Computed values

Heusler FeCo2Ga, +1.5% uniaxial strain along [111], other dimensions held | DFT-r2SCAN | net spin moment: 1.3 μB per atom [experiment: unstrained FeCo2Ga (Fm-3m): saturation moment per atom = 1.292 μB]
COS (No. 160) | HSE06+D3 | net spin moment: 0.0 μB per atom